Computed values

As measured, LiC (Immm) at ambient pressure has a volume of 11.99 Å³/atom (diffraction). According to LDA, LiC [Immm] (at 8 GPa) has a volume of 9.4 Å³ per atom. According to r²SCAN+rVV10, MnSnN2 [P3m1] has a calculated band gap of 0.00 eV. At the HSE06 level, NbAl3O6 [R3m] shows a calculated least direct gap of 2.79 eV. When MnGeO3 (orthopyroxene, Pbca) is measured, the density is 4.777 g/cm³ (calculated from lattice constants, X-ray diffraction). According to r²SCAN+U, MnGeO3 [P21/c] has a density of 5.45 g/cm³ and an energy above competing phases of 75 meV/atom.